PBE run on K3NbSe4 [P-421c] finished: V/N = 34 Å^3/atom
r2SCAN+rVV10 run on BaAg2GeSe4 [I222] finished: V/N = 26 Å^3/atom; vs observed: volume 26.44 Å³/atom (diffraction)
r2SCAN run on rock-salt ScS [Fm-3m] finished: V/N = 18 Å^3/atom; vs observed: volume 17.23 Å³/atom (diffraction)
PBE run on Zn2SSe [P-4m2] finished: V/N = 22 Å^3/atom
r2SCAN+rVV10 run on LiAcSb2Te [P4/nmm] finished: V/N = 29 Å^3/atom
r2SCAN run on Ba5In3Ga2Bi [P-6m2] finished: V/N = 34 Å^3/atom
PBEsol run on magnesium metastannate [Cm] finished: V/N = 11 Å^3/atom
r2SCAN+rVV10 run on CaIn2Se4 [R-3m] finished: V/N = 26 Å^3/atom
PBEsol run on TlThTe [P4/nmm] finished: V/N = 29 Å^3/atom